Mn4Ni4GeSi3 [Pm] / DFT-r2SCAN / energy above hull 6 meV/atom / cohesive energy 4.59 eV/atom / states at Fermi level 0.29 per eV per atom / unenhanced Sommerfeld coefficient 8.3 mJ/(mol K²) / density 6.91 g/cm³
monoclinic Cu2Pd2TiHf2As4 [Pm] / DFT-r2SCAN / energy above hull 68 meV/atom / cohesive energy 4.74 eV/atom / states at Fermi level 0.38 per eV per atom / unenhanced Sommerfeld coefficient 9.8 mJ/(mol K²) / density 9.29 g/cm³ / formation energy with spin-orbit coupling -0.662 eV/atom
monoclinic calcium pyrovanadate (Ca2V2O7) [C2/m] / DFT-r2SCAN / mean linear thermal expansion coefficient at 300 K 2.830 10⁻⁶/K / mean Grüneisen parameter at 300 K 0.314 / heat capacity at constant pressure at 300 K 204.1 J/(mol K) / entropy at 298.15 K 221.9 J/(mol K); vs experiment: Ca2V2O7 (P-1): heat capacity 50.08 cal/(mol K) (298 K), standard entropy 220.5 J/(mol K) (298 K)
orthorhombic SiPN3 [Pna21] / first-order quasi-harmonic phonons in HSE06 (with r2SCAN's k-mesh correction) / mean linear thermal expansion at 300 K by HSE06 0.9 10⁻⁶/K / mean linear thermal expansion from 300 to 1000 K by HSE06 2.3 10⁻⁶/K / mean Grüneisen parameter at 300 K by HSE06 0.21 / thermal pressure coefficient at 300 K by HSE06 0.40 MPa/K / Reuss bulk modulus at 300 K by HSE06 151.7 GPa / heat capacity at constant pressure at 300 K by HSE06 66.0 J/(mol K)
tetragonal manganese gallium selenide (MnGa2Se4) [I-4] / DFT-r2SCAN / vibrational entropy (50 K) 35.0 J/(mol K) / vibrational entropy (100 K) 94.5 J/(mol K) / vibrational entropy (200 K) 189.0 J/(mol K) / vibrational entropy (298 K) 253.4 J/(mol K) / vibrational entropy (600 K) 371.7 J/(mol K) / vibrational entropy (1000 K) 459.9 J/(mol K)
Sr2CoNbO6 [Fm-3m] / r2SCAN+U, harmonic / ratio of the lowest phonon gap's upper edge to its lower (1 if there is no gap) by r2SCAN+U 1.14 / zero-point energy by r2SCAN+U 64.6 meV per atom / vibrational entropy at 298 K by r2SCAN+U 202 J/(mol K)
rhombohedral SnPd6Ba2P [R-3m] / DFT-r2SCAN / energy above hull 9 meV/atom / cohesive energy 4.28 eV/atom / states at Fermi level 0.42 per eV per atom / unenhanced Sommerfeld coefficient 10.0 mJ/(mol K²) / density 7.95 g/cm³ / formation energy with spin-orbit coupling -0.739 eV/atom
tetragonal indium (In) [I41/acd] / DFT-r2SCAN / cohesive energy 2.37 eV/atom / states at Fermi level 0.45 per eV per atom / unenhanced Sommerfeld coefficient 1.05 mJ/(mol K²) / density 6.99 g/cm³; vs experiment: In (I4/mmm): cohesive energy 2.52 eV per atom (0 K), Sommerfeld coefficient 1.69 mJ/(mol K²) (from the heat capacity); In (distorted ccp, I4/mmm): density 7.31 g/cm³
orthorhombic Sn4Sr [Cmcm] / DFT-r2SCAN / vibrational entropy (50 K) 55.0 J/(mol K) / vibrational entropy (100 K) 121.5 J/(mol K) / vibrational entropy (200 K) 202.0 J/(mol K) / vibrational entropy (298 K) 251.0 J/(mol K) / vibrational entropy (600 K) 337.5 J/(mol K) / vibrational entropy (1000 K) 401.0 J/(mol K)
Ni2BiTe [P-6m2] / DFT-r2SCAN / energy above hull 34 meV/atom / cohesive energy 3.55 eV/atom / states at Fermi level 0.63 per eV per atom / unenhanced Sommerfeld coefficient 6.00 mJ/(mol K²) / density 10.07 g/cm³ / formation energy with spin-orbit coupling -0.051 eV/atom
orthorhombic Ga2IrTi [Cmcm] / DFT-r2SCAN / energy above hull 111 meV/atom / cohesive energy 4.94 eV/atom / states at Fermi level 0.41 per eV per atom / unenhanced Sommerfeld coefficient 3.92 mJ/(mol K²) / density 10.13 g/cm³ / formation energy with spin-orbit coupling -0.565 eV/atom
Ta5Mo4Zn [P4/mmm] / DFT-r2SCAN / energy above hull 33 meV/atom / cohesive energy 6.53 eV/atom / states at Fermi level 0.61 per eV per atom / unenhanced Sommerfeld coefficient 14.4 mJ/(mol K²) / density 13.62 g/cm³ / formation energy with spin-orbit coupling -0.165 eV/atom